The electron affinity of lutetium is 0.24 eV.

Uranium's electron affinity is 0.31 eV.